Calculated properties

TlSm (No. 221)
functional: PBEsol, quasi-harmonic to first order, at constant pressure
Cp at 300 K (PBEsol): 51.4 J/(mol K)

Hf5Si3N (No. 193)
functional: PBEsol, quasi-harmonic to first order, at constant pressure, with the electrons' part, if any
Cp at 300 K (PBEsol): 203.4 J/(mol K)

Nb2ZrGeC2 (No. 194)
functional: PBEsol, quasi-harmonic to first order, at constant pressure, with the electrons' part, if any
Cp at 300 K (PBEsol): 123.6 J/(mol K)

BiTl3Cd (No. 107)
functional: PBEsol, quasi-harmonic to first order, at constant pressure, with the electrons' part, if any
Cp at 300 K (PBEsol): 132.5 J/(mol K)

erbium tantalate (ErTaO4) (No. 141)
functional: PBEsol, quasi-harmonic to first order, at constant pressure
Cp at 300 K (PBEsol): 117.6 J/(mol K)

Rh7Mg4P6 (No. 229)
functional: PBEsol, quasi-harmonic to first order, at constant pressure, with the electrons' part, if any
Cp at 300 K (PBEsol): 389 J/(mol K)

CaPd2As2 (I4/mmm)
functional: PBEsol, quasi-harmonic to first order, at constant pressure
Cp at 300 K (PBEsol): 125.0 J/(mol K)
measured: heat capacity 123 J/(mol K) (300 K, relaxation calorimetry)

Rh5Mg2SiB2 (No. 127)
functional: PBEsol, quasi-harmonic to first order, at constant pressure, with the electrons' part, if any
Cp at 300 K (PBEsol): 219 J/(mol K)

Ru2YSi2 (No. 139)
functional: PBEsol, quasi-harmonic to first order, at constant pressure, with the electrons' part, if any
Cp at 300 K (PBEsol): 112.5 J/(mol K)

LuFe2B6 (Immm)
functional: PBEsol, quasi-harmonic to first order, at constant pressure, with the electrons' part, if any
Cp at 300 K (PBEsol): 149.4 J/(mol K)

Zn2Pr (No. 74)
functional: PBEsol, quasi-harmonic to first order, at constant pressure, with the electrons' part, if any
Cp at 300 K (PBEsol): 76.5 J/(mol K)

Zr2CN (No. 166)
functional: PBEsol, quasi-harmonic to first order, at constant pressure
Cp at 300 K (PBEsol): 78.4 J/(mol K)